Simulation summary

| Compound | Symmetry | System | Method | Mean atomic volume [Å³/atom] | measured |
|---|---|---|---|---|---|
| KCaBr3 | Cmcm | -0.75% biaxial strain in the (001) plane | GGA-PBEsol | 31.0 | - |
| triclinic Ag$_2$Mo$_2$O$_7$ | - | - | r²SCAN+U | 13.3 | volume 13.36 Å³/atom (diffraction) |
| HfWSi2C4 | P3m1 | - | GGA-PBEsol | 12.2 | - |
| phi-AgIn$_2$ | - | uniaxially strained by +0.75% along [001] | HSE06 hybrid DFT | 22.7 | unstrained AgIn2 (I4/mcm): volume 22.17 Å³/atom (diffraction) |